Simulation summary

We ran r2SCAN+rVV10 on tetragonal Eu4As2O (I4/mmm) and found that its interband ε2 at 3 eV is 8.6 and its interband ε2 at 5 eV is 7.3.

When tetragonal Hg2SnSiSb4 (I-4) is calculated with SevenNet-0 (machine-learned potential), the bulk modulus B is 39 GPa.

When tetragonal Ti4RuAg (P4/mmm) is calculated with r²SCAN, the formation enthalpy is -0.3 eV/atom.

When tetragonal SmCuIn2 (I4/mmm) is calculated with r²SCAN, the formation enthalpy is -0.5 eV/atom.

When orthorhombic Na2Ga2GeS6 (Fdd2) is calculated with HSE, the computed band-gap energy is 3.9 eV. In the lab, it shows a band gap of 3.29 eV (orthorhombic).

We ran r2SCAN+U shifted to the HSE06 gap on cubic Fr2LiCeI6 (Fm-3m) and found that its threshold energy for direct absorption of 10 per micrometer is 5.82 eV, its direct absorption coefficient at 589 nm is 0.00 per μm and its limiting efficiency of a 0.5-micrometre-thick solar cell based on the direct absorption spectrum is 0.0 %.

When monoclinic Sr2OBrCl (C2/m) is calculated with r2SCAN+rVV10 shifted to the HSE06 gap, the threshold energy for direct absorption of 1 per micrometer is 5.05 eV, the computed blueshift of the absorption onset from the bandgap is 0.20 eV, the threshold energy for direct absorption of 10 per micrometer is 6.10 eV, the direct absorption coefficient at 589 nm is 0.00 per μm and the limiting efficiency of a 0.5-micrometre-thick solar cell based on the direct absorption spectrum is 0.0 %.

We ran r²SCAN on hexagonal ScZnSi (P63/mmc) and found that its reflectance at 450 nm is 50 %, its reflectance at 550 nm is 51 %, its reflectance at 633 nm is 51 % and its reflectance at 650 nm is 52 %.

When orthorhombic HgInSbTe (I212121) is calculated with r²SCAN, the shear modulus μ is 16 GPa and the Young's modulus of elasticity is 42 GPa.

We ran SCAN on pyrochlore-type lanthanum zirconium oxide and found that its effective isotropic shear modulus μ is 88.4 GPa, its polycrystalline elastic modulus E is 226 GPa, its polycrystalline Poisson's ratio ν is 0.278, its elastic constant C11 is 283 GPa, its elastic constant C12 is 113 GPa and its elastic constant C13 is 113 GPa. As measured, it has a shear modulus of 94.2 GPa (pyrochlore, ceramic, 298 K, fully dense value, ultrasonic pulse-echo), a Young's modulus of 204.6 GPa (polycrystal, 98.75% dense, ultrasonic reflection) and a Poisson's ratio of 0.268 (pyrochlore, 298 K, ultrasonic pulse-echo).

When monoclinic La2ScInO6 (P21/c) is calculated with r²SCAN, the αh is 3.04, the polaronic binding energy of a hole is 203 meV, the polaron mass for holes is 2.3 m_0 and the average longitudinal optical (LO) phonon energy is 64 meV.

When Pm-3m TiIr3(111) on Fm-3m ScB12(111) is calculated with r2SCAN+rVV10, the interface separation energy is 6.07 J m-2, the d_min (film–substrate) is 2.18 Å and the Φ(film) − Φ(substrate) is 0.05 eV.

When monoclinic CrSnSe3 (P21/m) (temp. 600 K) is calculated with r2SCAN+rVV10, the median heat-carrier speed in the most thermally conductive direction is 1.8 km/s and the median heat-carrier lifetime in the most thermally conductive direction is 7.1 ps.

We ran r²SCAN on rhombohedral La2MgPtO6 (R-3) (temp. 300 K) and found that its κph is 1.8 W/(m K), its lattice thermal conductivity κl in the absence of isotopic disorder is 1.8 W/(m K), its lattice thermal conductivity of a polycrystal with 100 nm grains is 1.7 W/(m K), its lattice thermal diffusivity (D_lat) is 0.66 mm²/s, its constant-volume heat capacity is 2.66 MJ/(m³ K) and its mode-heat-capacity-weighted average anharmonic linewidth as a percentage of frequency is 5.1.

We ran r2SCAN+rVV10 with HSE06 band edges on a Sb-site vacancy in orthorhombic CuScSb2S5 (Cmc21) (Wyckoff site 4a, (x, y, z) = (0, 0.35, 0.78), atomic chemical potentials minimizing the defect formation energy) (remark: further charges may be stable) and found that its formation energy (charge +1, Fermi level at VBM) is 2.03 eV, its formation energy (charge -1, Fermi level at VBM) is 2.65 eV and its formation energy (charge -3, Fermi level at VBM) is 4.00 eV.

When monoclinic La6ZnAl3 (P21/m) is calculated with r²SCAN, the elastic modulus c46 is 13.0 GPa.